C9H5N (space group No. 2) (pressure: 1.5 GPa) was studied in PET-OMat-S+D3(BJ) (machine-learned potential), where its average volume per atom equals 9.9 Å3/atom. In the lab, C9H5N (P-1) at ambient pressure shows a volume of 11.57 Å³/atom (173 K, diffraction).
ErCu2In (space group Fm-3m) was studied in r²SCAN, where its imaginary part of the interband dielectric function at 0.5 eV equals 17, its imaginary part of the interband dielectric function at 0.75 eV equals 15, its imaginary part of the interband dielectric function at 1 eV equals 26, its imaginary part of the interband dielectric function at 1.25 eV equals 24, its imaginary part of the interband dielectric function at 1.5 eV equals 20 and its imaginary part of the interband dielectric function at 2 eV equals 16.
Ni4InSb12 (space group No. 204) was studied in r²SCAN, where its E_F-referenced center of mass of the occupied Sb 5s partial DOS equals -9.53 eV, its Sb 5p orbital occupancy per atom equals 3.3 and its E_F-referenced center of mass of the occupied Sb 5p partial DOS equals -3.55 eV.
Within r2SCAN+rVV10, Nb4Sb3Se4S4 (space group No. 2) (remark: the magnetic order is undecided) is found to have a max. atomic moment of 0.38 μB, a J_s of 0.09 T, a magnitude of the spin polarisation P at the Fermi energy of 68 % and a ferromagnetic stabilization energy relative to the lowest competing magnetic order of 0.0 meV per magnetic atom.
Within r2SCAN+rVV10, RaBi2O4 (space group No. 12) is found to have an electron effective mass along the b axis of 0.27 m_e, an electron effective mass along c of 0.59 m_e and an electron effective mass along a of 2.5 m_e.
Ta2SeS2 (space group P21/m) was studied in HSE06, where its calculated band gap including spin-orbit coupling equals 0.00 eV.
Lu2Zn17 (space group No. 166) was studied in r²SCAN, where its free-carrier plasma frequency equals 4.41 eV, its rms band velocity at the Fermi level equals 7.47 ×10⁵ m/s, its ρ_0λ product equals 19.8 ×10⁻¹⁶ Ω m², its smallest intraband plasma frequency equals 4.34 eV, its Drude plasma energy (maximum over directions) equals 4.54 eV and its ρλ along the most favorable axis equals 19.2 ×10⁻¹⁶ Ω m².
Nb4VCrMn6 (space group I4/mmm) was studied in HSE06, where its enthalpy of formation equals 0.74 eV atom⁻¹.
Ti3C2Si (space group P63/mmc) was studied in r2SCAN+D3(BJ)-ATM, where its mean density of states in a window of roughly ±0.4 eV centred on E_F equals 0.295 states/eV per atom.
YInSc2Te2 (space group No. 99) (+1.6% (001) biaxial strain, out-of-plane dimension fixed) was studied in LDA+SOC, where its mean density of states in a window of roughly ±0.2 eV centred on E_F equals 1.006 states/eV per atom.
Within r²SCAN, LiSr2NH2 (space group No. 62) is found to have an elastic constant C44 of 37.3 GPa, an elastic constant C55 of 8.5 GPa and an elastic constant C66 of 28.5 GPa.
Y2PtNi (space group No. 123) was studied in HSE06, where its mean density of states in a window of roughly ±0.2 eV centred on E_F equals 0.484 states/eV per atom, its Hill shear modulus equals 39.40 GPa, its Hill-averaged Young's modulus equals 104.3 GPa, its C11 equals 164.8 GPa, its C12 equals 63.72 GPa and its C13 equals 66.19 GPa.
Zr2O3 (space group No. 62) was studied in r²SCAN, where its E_above_hull equals 49 meV atom⁻¹, its cohesion energy equals 7.34 eV atom⁻¹ and its density equals 6.86 g/cm3.
Within r²SCAN, CaAg2In4 (space group No. 62) is found to have a ⟨q_Bader⟩(Ca) of 1.38 e, a ⟨q_Bader⟩(Ag) of -0.67 e and a ⟨q_Bader⟩(In) of -0.01 e.
Within r2SCANh, Zn2I5Cl (space group Pmma) is found to have a total magnetic moment per atom of 0.00 μB/atom.
Ba3GaS4Br (space group No. 62) was studied in r2SCAN+rVV10, where its E_above_hull equals 0.0 meV atom⁻¹, its cohesion energy equals 4.74 eV atom⁻¹ and its density equals 4.54 g/cm3.